First-principles data

Calculations on calcium pentafluoroaluminate (CaAlF$_5$) (C222$_1$, no. 20) with PBE yield a crystal density of 2.64 g/cm³, a formation energy with respect to competing phases of 64 meV per atom and a cohesion energy of 5.24 eV atom⁻¹.
With r²SCAN+rVV10, we obtain for K$_9$I$_8$ (P-3m1, no. 164) a crystal density of 2.94 g/cm³, a formation energy with respect to competing phases of 13 meV per atom, a cohesion energy of 2.75 eV atom⁻¹ and a density of states at the Fermi energy of 0.06 per eV per atom.
With PBEsol, we obtain for CaCd$_2$Sb$_2$ (P-3m1, no. 164) a crystal density of 6.035 g/cm³, a nearest-neighbor distance averaged over all atoms of 2.933 Å, a lattice parameter a of 4.641 Å, a unit-cell parameter c of 7.499 Å and an average of the 6 shortest interatomic distances from the Ca site of 3.208 Å. Experimentally, it has a = 4.649, c = 7.597 Å (diffraction).
With r²SCAN+rVV10, we obtain for IrSeCl (P63mc) a crystal density of 8.07 g/cm³ and a cohesion energy of 4.39 eV atom⁻¹.